DFT results

Experiment gives CoAl (Pm-3m) at ambient pressure a Debye temperature of 630 K (calorimetric, adiabatic low-temperature calorimetry). We ran PET-OMAD-S (machine-learned potential) on B2 CoAl (Pm-3m) (at 12 GPa) and found that its aggregate compressional wave velocity VP is 7.888 km s⁻¹, its transverse sound velocity vt of the polycrystalline aggregate is 4.537 km s⁻¹ and its Debye temperature from elastic constants is 683.0 K.
When YZr₃ (Pm3̄m) is calculated with MACE-MPA-0 (machine-learned potential), the aggregate compressional wave velocity VP is 4.412 km s⁻¹, the transverse sound velocity vt of the polycrystalline aggregate is 2.314 km s⁻¹ and the Debye temperature from elastic constants is 263.3 K.